r2SCAN meta-GGA run on Ba3Sc2NbO9 (P-3m1) finished: electrons per atom (filled shells, Ba 5p) = 5.9, band centre from the Fermi level (filled shells, Ba 5p) = -10.42 eV, electrons per atom (filled shells, Sc 3d) = 1.2, band centre from the Fermi level (filled shells, Sc 3d) = -2.22 eV, electrons per atom (filled shells, Nb 4d) = 2.6, band centre from the Fermi level (filled shells, Nb 4d) = -3.36 eV
PBE0 run on ZrAu₂ (I4/mmm) finished: energy of formation = -0.62 eV/atom
r2SCAN meta-GGA run on triclinic cupric tungstate, (1 0 1) face, outermost layer O, subsurface O finished: moment within spheres of topmost atoms (Cu) = 0.63 μB
r²SCAN+rVV10 run on Sn₂SeS (P2₁/m), 300 K finished: median speed (heat carriers along the worst direction) = 1.1 km/s, median lifetime (heat carriers along the worst direction) = 15 ps
DFT-LDA run on BaCrF₆ (R3̄m), biaxial ε_∥ = -0.5%, (0001) plane finished: net moment = 0.25 μB/atom
r2SCAN meta-GGA run on Ca₃Pt₂In₂ (Pbcm) finished: states at the Fermi level = 0.33 per eV per atom
r2SCAN meta-GGA run on Au4InGa2 (R-3m) finished: absorption of a small sphere in water (400 to 700 nm) = 11 μm²/μm³, absorption of a small sphere in water (700 to 1350 nm) = 1.9 μm²/μm³
r²SCAN+rVV10 run on Cr₂Se₃S (P3m1), 600 K finished: cubic forces at classical thermal displacements percent of harmonic = 23, four phonon percent of heat carrying phonons scattering = 9, tunnelling percent of conductivity = 0.00
r²SCAN+rVV10 with HSE06 band edges run on film of ZrSi₂(010) [Cmcm] on SrSb₂O₆(101̄2) [P3̄1m] (remark: this method failed a lab check: a barrier's change between two metals on one substrate) finished: electron barrier = 0.02 eV, hole barrier = 4.84 eV
r²SCAN+U run on NaYMnWO6 (P21) finished: hole mass (at 3° from [10−1]) = 8.8 m_e, hole mass (along b) = 9.6 m_e
HSE06 hybrid DFT run on LaAgO2 (P63/mmc), (10-11) surface, ending in half a plane of La over O, from the bulk band edges finished: surface ionization energy = 4.63 eV
r2SCAN meta-GGA run on K2LaCdF8 (Pmmm) finished: energy above hull = 63 meV/atom, cohesive energy = 4.23 eV/atom, density = 4.06 g/cm³
r2SCAN meta-GGA run on AgSnP14 (Pnma) finished: field gradient Vzz (Ag) = -5.38 ×10²¹ V/m², field gradient's asymmetry (Ag) = 0.77, field gradient Vzz (Sn) = -16.3 ×10²¹ V/m², field gradient's asymmetry (Sn) = 0.46
PBEsol+DMFT run on Co5AlIn2 (I4/mmm) finished: largest lasting moment of a d shell in the paramagnet = 1.782 μB, largest instantaneous moment of a d shell = 1.947 μB
HSE06 hybrid DFT run on PuGe₃ (P4/mmm) finished: density of states within about 0.4 eV of the Fermi level = 0.395 states/eV per atom, largest spin moment on one atom = 4.660 μB
r2SCAN meta-GGA run on Ca₄MgZn (P4/mmm) finished: interband ε2 (0.5 eV) = 57, interband ε2 (0.75 eV) = 27, interband ε2 (1 eV) = 19, interband ε2 (1.25 eV) = 16, interband ε2 (1.5 eV) = 11, interband ε2 (2 eV) = 3.8
r²SCAN with HSE06 band edges run on cubic barium difluoride (Fm3̄m), vacancy on the Ba sublattice (V_Ba) (remark: further charges may be stable) finished: zero phonon line (electron capture at charge -1) = 5.78 eV, relaxation energy (electron capture at charge -1) = 3.46 eV, mean phonon energy (electron capture at charge -1) = 32 meV, lower bound on the Huang Rhys factor (electron capture at charge -1) = 109.0, classical barrier to nonradiative capture (electron capture at charge -1) = 0.39 eV, emission peak if radiative (electron capture at charge -1) = 2.32 eV
r2SCAN meta-GGA run on LaYO2(O2) (Cm), (010) surface (remark: on (010), next to O and Y) finished: energy of H2's fragments side by side in r2SCAN = -0.26 eV
r²SCAN+rVV10 run on Al(100) [Fm3̄m]/BaTiO₃(100) [P4mm] stack finished: shortest distance across = 1.87 Å, interface dipole = -0.0118 eV
r2SCAN meta-GGA run on Mg₂InAl (Pmmm) finished: unscreened plasma energy of free electrons = 8.92 eV, least unscreened plasma energy over polarisations = 8.72 eV, lowest plasmon = 12.32 eV, plasmonic quality −ε1/ε2 at 633 nm = 0.94, sunlight absorbed by an opaque piece = 18 %, daylight through a 10 nm film = 11 %
r²SCAN with spin–orbit coupling run on PdSnS₃ (C2/m), holes (remark: The undoped crystal's own electrons and holes change the coefficient by 10 μV/K or more up to 10¹⁸ per cm³ at 900 K, and the second set's often at heavier doping and lower temperature too. Those values hang on the gap, and on giving electrons and holes the same relaxation time. r2SCAN usually makes a gap too narrow. HSE06 gives these bands a gap of 1.97 eV) finished: Seebeck coefficient at 600 K (doping 1e+18 per cm³) = 620 μV/K, Seebeck coefficient at 600 K (doping 1e+19 per cm³) = 422 μV/K, Seebeck coefficient at 600 K (doping 1e+20 per cm³) = 230 μV/K, Seebeck coefficient at 600 K (doping 1e+21 per cm³) = 89 μV/K
DD-r²SCANH with spin-orbit coupling run on monoclinic perovskite bismuth scandium oxide finished: excess of the least direct gap over the band gap by DD-r2SCANH = 0.16 eV
PBEsol+DMFT run on MnGeO2 (Cmc21), +1% biaxial strain in the (010) plane finished: calculated band gap = 2.42 eV
optPBE-vdW run on cubic monocalcium silicate perovskite, biaxial ε_∥ = +3%, (110) plane finished: volume = 9.9 Å³/atom; vs measured: unstrained CaSiO3 (P-1): volume = 12.18 Å³/atom (diffraction)